Simulation summary

formula  symmetry  system  theory  remark  result  experiment
IrSbSe4  C2/m  at 300 K  r2SCAN+rVV10  -  cubic-to-harmonic force ratio in percent at classical thermal displacements 14; percentage of the inverse lifetime of heat-carrying phonons due to four-phonon collisions 5; coherence contribution to lattice thermal conductivity in percent 0.00  -
Ba(N3)Br  P21/m  -  r2SCAN  -  a-axis hole mass m_h,a 2.7 m₀; m_h* along b 3.8 m₀; m_h* (⊥ ab plane) 16 m₀  -
YMgInS4  Imma  at 300 K  r2SCAN  -  ω at 50% κ_ph accumulation 41 cm⁻¹; ω at 90% κ_ph accumulation 108 cm⁻¹  -
Hf4ZnGa11  P4mm  -  r2SCAN  -  calculated band gap with SOC 0.00 eV  -
V3CrMn  Cmcm  -  r2SCAN  -  g(E_F) 0.61 per eV per atom  -
RaPb3Cl8  Pm-3m  -  r2SCAN+rVV10  -  d_NN(Pb–Cl) 3.04 Å; d_NN(Ra–Cl) 3.17 Å  -
Tl3PmY2S6  C2/m  -  r2SCAN+rVV10  -  6s orbital population per Tl atom (occupied states) 1.9; band center ε_6s − E_VBM of occupied Tl states -4.56 eV; 6p orbital population per Tl atom (occupied states) 0.9; 5d orbital population per Pm atom (occupied states) 1.8; 4d orbital population per Y atom (occupied states) 1.7; 3p orbital population per S atom (occupied states) 4.7  -
ScW23Rh48  Pm  no spin  r2SCAN  -  crystallographic density D_x 14.84 g cm⁻³; cohesive energy per atom 6.51 eV per atom; DOS at E_F 0.359 per eV per atom  -
WMo2Cl12  P-31m  -  r2SCAN + SOC  -  magneto-crystalline anisotropy energy density K_MCA 0.058 MJ/m³; MCA energy 0.068 meV per magnetic atom  -
CmTiO3Cl  C2/m  -  r2SCAN  -  electron effective mass along b 3.0 m₀; electron mass parallel to the a-axis 26 m₀  -
Cu2TiSe3  P21/m  -  r2SCAN+rVV10  -  average QTAIM charge of Cu 0.28 e; average QTAIM charge of Ti 1.62 e; average QTAIM charge of Se -0.73 e  -
LaMg3Pt2  Immm  -  r2SCAN  -  absorption cross section per unit volume of a small sphere in water from 400 to 700 nm 24 μm²/μm³; absorption cross section per unit volume of a small sphere in water from 700 to 1350 nm 4.3 μm²/μm³  -
MgAgInSe3  Cm  -  PBEsol  -  Voigt–Reuss–Hill shear modulus 13.63 GPa; polycrystalline Young's modulus (Hill) 37.54 GPa; Poisson's ratio from the Hill-averaged bulk and shear moduli 0.377; polycrystalline longitudinal sound velocity 3.727 km s⁻¹; polycrystalline transverse sound velocity 1.656 km s⁻¹; Debye temperature from elastic wave velocities 185.6 K  -
Y3Ni3Ga  Cmcm  -  r2SCAN  -  L* 79; color coordinate a* 0.00; color parameter b* 1; chroma in the CIE L*a*b* colour space 1  -
BiSbAs2  R3m  -  LDA  without LO-TO splitting  highest phonon wavenumber at q = 0 (without LO–TO splitting) 211 cm⁻¹  -
P-3m1 PdTe2(0001) on Fm-3m Ir2P(111)  -  -  r2SCAN+rVV10  -  interfacial work of separation 2.03 J m-2; shortest interatomic distance across the interface 2.52 Å; work function of PdTe2 minus that of Ir2P -0.164 eV  -
Bi2CuSbO6  P21/c  magnesium substitutional on copper, in the growth that favours it most  r2SCAN with HSE06 band edges  -  defect formation energy at mid-gap 0.72 eV  -
CaMgGa3  I-4m2  -  r2SCAN  -  bare plasma frequency ω_pl 4.75 eV; √⟨v_F²⟩ 9.21 ×10⁵ m/s; ρ·λ 20.6 ×10⁻¹⁶ Ω m²; lowest plasma frequency ω_p 3.64 eV; maximum plasma frequency 5.22 eV; resistivity–mean free path product along the best axis 17.4 ×10⁻¹⁶ Ω m²  -
BaMnAgP  P4/nmm  -  r2SCAN  -  absorptive part of the interband relative permittivity at 3 eV 7.2; absorptive part of the interband relative permittivity at 5 eV 7.2  -
bismuth oxysulfide (Bi2O2S)  I4/mmm  electrons as charge carriers  r2SCAN + SOC  The undoped crystal's own electrons and holes change the coefficient by 10 μV/K or more up to 10¹⁸ per cm³ at 900 K, and the second set's often at heavier doping and lower temperature too. Those values hang on the gap, and on giving electrons and holes the same relaxation time. r2SCAN usually makes a gap too narrow. HSE06 gives these bands a gap of 1.27 eV  S at carrier concentration 1e+18 cm⁻³ and T = 900 K -376 μV/K; S at carrier concentration 1e+19 cm⁻³ and T = 900 K -281 μV/K; S at carrier concentration 1e+20 cm⁻³ and T = 900 K -139 μV/K  -
BaPtZn3  Imma  inner-shell 4f7/2 electrons of Pt atoms  HSE06  -  binding energy with respect to E_F 70.67 eV  -
cobalt monophosphide (CoP)  Pnma  -  r2SCAN  -  maximum phonon frequency 451 cm⁻¹; phonon band center 274 cm⁻¹; Debye temperature from the mean phonon frequency 526 K; largest phonon band gap 0 cm⁻¹; ZPE 51.0 meV/atom; mass-specific isochoric heat capacity at 298 K 0.475 J/g·K  -
NASICON-type rubidium zirconium phosphate  -  native zirconium interstitial, in the growth that favours it most  r2SCAN with HSE06 band edges  further charges may be stable  E_f(q = +4, E_F = E_VBM) -9.47 eV; E_f(q = +3, E_F = E_VBM) -6.59 eV; E_f(q = +2, E_F = E_VBM) -2.39 eV; E_f(q = +1, E_F = E_VBM) 1.59 eV; E_f(q = 0, E_F = E_VBM) 7.71 eV  -
Zn3CuS4  P-43m  +3% uniaxial strain along [111], other dimensions held  r2SCAN  -  average nearest-neighbor distance 2.314 Å; shortest bond length from S to its first coordination sphere 2.298 Å; longest S bond length in the first coordination shell 2.359 Å  -
ZnRhF7  Imma  -  HSE06  -  calculated band gap 2.12 eV  -
ThRh3(100) [Pm-3m]/MoB(001) [I41/amd]  -  -  r2SCAN+rVV10  -  interfacial work of separation 4.81 J m-2; shortest interatomic distance across the interface 2.05 Å; work function of ThRh3 minus that of MoB 0.158 eV  -
Nb9Te8  P1  -  r2SCAN  -  partial DOS of Nb 4d states at E_F per eV and Nb atom 0.74; partial DOS of Te 5s states at E_F per eV and Te atom 0.009; partial DOS of Te 5p states at E_F per eV and Te atom 0.17  -
Sc3Ir/HfO2 interface  -  -  r2SCAN  a learned potential made the glass  work function of the separated electrode 3.10 eV; work of separation with slabs frozen at the interface geometry 3.72 J m-2  -
Ca2AgGa3Ge4  C222  lithium substitutional on gallium (4-fold site), 1 in 9  PBEsol  -  doped-site bond distance d_avg, averaged over the 4 nearest neighbours 2.618 Å; volume change per atom -1.143 %  -
Cs2ZrW3O12  C2  -  r2SCAN  -  energy above the convex hull 0.0 meV/atom; cohesive energy per atom 6.25 eV per atom; crystallographic density D_x 6.32 g cm⁻³; formation energy E_f calculated with spin–orbit coupling (SOC) -2.628 eV per atom  -
MgGe2O5  P-1  Ge vacancy, site 2i at 0.31 0.68 0.76  r2SCAN with HSE06 band edges  further charges may be stable  ZPL position for hole capture by a center of charge -3 2.35 eV; lattice relaxation energy for hole capture by the -3 charge state 0.85 eV; peak emission energy E_em for hole capture at charge -3 (if radiative) 1.49 eV  -
Ca3Si4  P63/m  -  r2SCAN  -  ΔH_f -0.53 eV per atom  formation enthalpy -284.2 kJ/mol, or -0.4208 eV/atom (powder, 298 K, Knudsen effusion mass spectrometry and microbalance)